Computed values

alpha-AgGaO2 (R-3m)
functional: DFT (LDA)
average volume per atom: 11.7 Å^3/atom
observed: AgGaO2 (Pna21): volume = 13.59 Å³/atom (293 K, diffraction)

Pt2CaBa3O9 (C2/c)
functional: DFT (r2SCAN)
average volume per atom: 15.0 Å^3/atom